First-principles data

r²SCAN+rVV10 predicts that SeSBr2 [No. 9] has a largest principal effective mass of holes of 14.19 m_0, a VB1–VB2 splitting at the VBM of 0.39 eV, a minimum energy separation to the next conduction band for states near the CBM of 0.00 eV, a minimum VB1–VB2 splitting over states near the VBM of 0.15 eV, a larger of the average electron and hole effective masses of 2.31 m_0 and a heavier-to-lighter carrier mean effective mass ratio of 2.06.
r2SCAN gives yttrium iron telluride (Y2FeTe4) [No. 166] a density of 5.53 g cm⁻³ and a cohesive energy of 4.21 eV/atom.
GFN1-xTB (tight binding) predicts that C [Fd-3m] (+1.6% uniaxial strain along [001], other dimensions held) (remark: without LO-TO splitting) has a highest phonon wavenumber at q = 0 (without LO–TO splitting) of 1300 cm-1. As measured, unstrained C (diamond, Fd-3m) has a highest zone-centre phonon of 1331 cm⁻¹ (Raman).
r2SCAN predicts that Ca2H3Br [No. 164] has a magnetic moment of 0.00 μB/atom.
PBEsol gives zinc-blende boron monoarsenide (+3% biaxial strain in the (001) plane, other dimensions held) a direction-averaged hole mass m_h (harmonic mean) of 0.215 m_0, a strain energy of 24.83 meV/atom and an avg. in-plane stress (+ = tension) of 9.188 GPa.
r2SCAN gives α-gallia [No. 167] a static k value of 14.2. Experimentally, Ga2O3 (alpha, corundum, R-3c) has a static permittivity of 12.14 (film, in the basal plane, 300 K, infrared ellipsometry with LST relation).
PBE+D4 gives B1 magnesia an average volume per atom of 9.6 Å³/atom. Measurements on it find a volume of 9.34 Å³/atom (diffraction).
rSCAN gives ordered Sc0.5In0.5N [No. 115] (-1% biaxial strain in the (001) plane) a direction-averaged hole mass m_h (harmonic mean) of 1.077 m_0, a strain energy of 1.264 meV/atom and an avg. in-plane stress (+ = tension) of -1.359 GPa.